{"formula": "Zn3SeTe2 (11-20) surface", "sg": "P3m1", "case": "6.3 Å thick layer", "xc": "HSE06@PBE", "surface electron affinity [eV]": 3.47}
{"formula": "SrCd2Sb2", "sg": "P-3m1", "xc": "GGA-PBE", "volume [Å³/atom]": 31.3, "measured": "volume = 30.04 Å³/atom (diffraction)"}
{"formula": "SrNiPbSn", "sg": "Cmcm", "xc": "GGA-PBE", "formation energy [eV/atom]": -0.39}
{"formula": "SnBiSbTe4", "case": "sheet, two layers, turned 180°, Te over a deeper Te", "xc": "rev-vdW-DF2", "calculated band gap [eV]": 0.48}